Calculated properties

When AgPt in R-3m (on the lattice of PtCu) is calculated with r2SCAN meta-GGA (remark: without LO-TO splitting), the ω_max(Γ) is 306 cm⁻¹.

Experimentally, ZnO (P63mc) at ambient pressure has a highest zone-centre phonon of 551.7 cm⁻¹ (single crystal, 10 K, inelastic neutron scattering). When wurtzite ZnO in P63mc (at 7.5 GPa) is calculated with DFT (PBEsol) (remark: without LO-TO splitting), the ω_max(Γ) is 567 cm⁻¹.

We ran DFT (PBEsol) on RuNi in P4/mmm (remark: without LO-TO splitting) and found that its ω_max(Γ) is 242 cm⁻¹.

Measurements on ZrSiS (P4/nmm) find a highest zone-centre phonon of 347 cm⁻¹ (tetragonal PbFCl-type, single crystal, 300 K, Raman spectroscopy). We ran PET-OMAD-S (machine-learned potential) on ZrSiS in P4/nmm (remark: without LO-TO splitting) and found that its ω_max(Γ) is 358 cm⁻¹.

When Ag2InGa in P4/mmm is calculated with SevenNet-0 (machine-learned potential) (remark: doubtful: it relaxed to a cell whose proportions differ from the given one's by over 8%; without LO-TO splitting), the ω_max(Γ) is 119 cm⁻¹.

When Al2RhCu in P4/mmm is calculated with MACE-MPA-0 (machine-learned potential) (remark: without LO-TO splitting), the ω_max(Γ) is 316 cm⁻¹.

When B2AsSb in P-4m2 (+3.6% biaxial strain in the (001) plane) is calculated with PET-MAD-S 1.6 (machine-learned potential) (remark: without LO-TO splitting), the ω_max(Γ) is 659 cm⁻¹.

When Si3NbN4 in Pm-3m is calculated with DFT (PBE) (remark: without LO-TO splitting), the ω_max(Γ) is 500 cm⁻¹.

We ran PET-OMat-S (machine-learned potential) on D022 Al3Ti in I4/mmm (at 9 GPa) (remark: without LO-TO splitting) and found that its ω_max(Γ) is 383 cm⁻¹.

We ran PET-OMAD-S (machine-learned potential) on cubic TiC (remark: without LO-TO splitting) and found that its ω_max(Γ) is 519 cm⁻¹.

When AlBP2 in R3m (-1% uniaxial strain along [11-20]) is calculated with DFT (PBEsol) (remark: without LO-TO splitting), the ω_max(Γ) is 707 cm⁻¹.

When Th2SrN2F4 in I4/mmm is calculated with r2SCAN+rVV10 (remark: without LO-TO splitting), the ω_max(Γ) is 620 cm⁻¹.

Experiment gives Si0.5Ge0.5 (diamond-type random alloy, Fd-3m) a highest zone-centre phonon of 490 cm⁻¹ (film, 300 K, Raman scattering). When zinc-blende GeSi in F-43m is calculated with r2SCAN+rVV10 (remark: without LO-TO splitting), the ω_max(Γ) is 418 cm⁻¹.

When SnP2S6 in C2 is calculated with r2SCAN+rVV10 (remark: without LO-TO splitting), the ω_max(Γ) is 605 cm⁻¹.

When TaAlCaO5 in C2/c is calculated with r2SCAN meta-GGA (remark: without LO-TO splitting), the ω_max(Γ) is 945 cm⁻¹.

We ran DFT (PBEsol) on AuIn2 in Fm-3m (+3% biaxial strain in the (111) plane) (remark: without LO-TO splitting) and found that its ω_max(Γ) is 122 cm⁻¹.

We ran r2SCAN meta-GGA on TaRhAl2 in P4/mmm (on the lattice of TaRhCo2) (remark: without LO-TO splitting) and found that its ω_max(Γ) is 476 cm⁻¹.

In the lab, unstrained ZrC (Fm-3m) shows a zone-centre TO phonon of 13 THz, or 434 cm⁻¹ (zone-centre optical mode, TO and LO not distinguished). We ran DFT (PBEsol) on rock-salt ZrC (+1.5% biaxial strain in the (001) plane) (remark: without LO-TO splitting) and found that its ω_max(Γ) is 463 cm⁻¹.

When ordered Sc0.5In0.5N in P3m1 is calculated with PET-OMAD-S (machine-learned potential) (remark: without LO-TO splitting), the ω_max(Γ) is 574 cm⁻¹.

When Al6WTa in Cmmm is calculated with PET-OMat-S (machine-learned potential) (remark: without LO-TO splitting), the ω_max(Γ) is 398 cm⁻¹.

We ran PET-OMAD-S (machine-learned potential) on PbAs2O6 in P-31m (remark: without LO-TO splitting) and found that its ω_max(Γ) is 706 cm⁻¹.

We ran DFT (PBEsol) on WRuSi in F-43m (remark: without LO-TO splitting) and found that its ω_max(Γ) is 319 cm⁻¹.

Experimentally, KCl (Fm-3m) at ambient pressure has a highest zone-centre phonon of 145.4 cm⁻¹. When rock-salt KCl (at 8 GPa) is calculated with PET-OMAD-S (machine-learned potential) (remark: without LO-TO splitting), the ω_max(Γ) is 228 cm⁻¹.

Experiment gives LiBr (Fm-3m) a highest zone-centre phonon of 170 cm⁻¹ (film, far-infrared transmission). We ran PET-OMAD-S (machine-learned potential) on rock-salt LiBr in Fm-3m (at 10 GPa) (remark: without LO-TO splitting) and found that its ω_max(Γ) is 298 cm⁻¹.

When Al2CuTi in P4/mmm is calculated with PET-MAD-S 1.6 (machine-learned potential) (remark: without LO-TO splitting), the ω_max(Γ) is 296 cm⁻¹.

We ran DFT (PBEsol) on CuIr in P4/mmm (remark: without LO-TO splitting) and found that its ω_max(Γ) is 254 cm⁻¹.

When NdOBr in P4/nmm is calculated with r2SCAN+D4 (remark: without LO-TO splitting), the ω_max(Γ) is 486 cm⁻¹.

When La3B6O10H9 in Pm is calculated with HSE06 hybrid DFT (remark: without LO-TO splitting), the ω_max(Γ) is 3817 cm⁻¹.

We ran DFT (PBE) on GaYN2 in P-4m2 (remark: without LO-TO splitting) and found that its ω_max(Γ) is 583 cm⁻¹.

When RbNaMg2F6 in Cmc21 is calculated with r2SCAN meta-GGA (remark: without LO-TO splitting), the ω_max(Γ) is 505 cm⁻¹.

We ran r2SCAN meta-GGA on alpha-Ti (+1.6% biaxial strain in the (0001) plane) (remark: without LO-TO splitting) and found that its ω_max(Γ) is 185 cm⁻¹.

When Sn2AuAg in P-3m1 is calculated with DFT (PBEsol) (remark: without LO-TO splitting), the ω_max(Γ) is 175 cm⁻¹.